Measured properties

Task: give the experimental result for LiNbZnO4 (P4122, 28 atoms per cell, 293 K, diffraction).
Answer: volume of the conventional unit cell 310 Å³

Q: What volume of the conventional unit cell has been measured for CaSc2O4 (Pnma, Z = 4, diffraction)?
A: 341.5 Å³.

Task: give the experimental result for RbGdS2 (α-NaFeO2 type, R-3m, hexagonal axes, Z = 3, X-ray diffraction).
Answer: volume of the conventional unit cell 332.8 Å³

Task: give the experimental result for CsUGaP2O10 (P-1, 30 atoms per cell, 193 K, diffraction).
Answer: volume of the conventional unit cell 510 Å³

Task: give the experimental result for C11H9NO2 (P-1, Z = 2, 193 K, diffraction).
Answer: volume of the conventional unit cell 451.1 Å³

Task: give the experimental result for EuSi6 (Cmcm, 28 atoms per cell, single-crystal and powder diffraction).
Answer: volume of the conventional unit cell 528.3 Å³

Q: What volume of the conventional unit cell has been measured for Sb2Pt (Pa-3, 12 atoms per cell, diffraction)?
A: 264.6 Å³.

Q: What volume of the conventional unit cell has been measured for Te2Os (Pa-3, Z = 4, diffraction)?
A: 261.8 Å³.

Task: give the experimental result for Bi2Se3 (tetradymite, R-3m, hexagonal axes, 15 atoms per cell, single crystal, hexagonal setting, single-crystal XRD).
Answer: volume of the conventional unit cell 424.9 Å³

Q: What volume of the conventional unit cell has been measured for K2ThF6 (β1, P-62m, 9 atoms per cell)?
A: 143.3 Å³.

Q: What volume of the conventional unit cell has been measured for MgDy (cubic, Pm-3m, 2 atoms per cell)?
A: 53.45 Å³.

Q: What volume of the conventional unit cell has been measured for Cu9Al4 (γ2, cubic, P-43m, Z = 4)?
A: 659.2 Å³.

Task: give the experimental result for KCoF3 (Pm-3m, Z = 1).
Answer: volume of the conventional unit cell 67.37 Å³

Task: give the experimental result for Pt (fcc, Fm-3m, 4 atoms per cell, X-ray diffraction).
Answer: volume of the conventional unit cell 59.78 Å³

Q: What volume of the conventional unit cell has been measured for Eu2MgSi2O7 (P-421m, 24 atoms per cell, 293 K, diffraction)?
A: 332.1 Å³.

Task: give the experimental result for C5H3Te (P-1, Z = 4, 298 K, diffraction).
Answer: volume of the conventional unit cell 472 Å³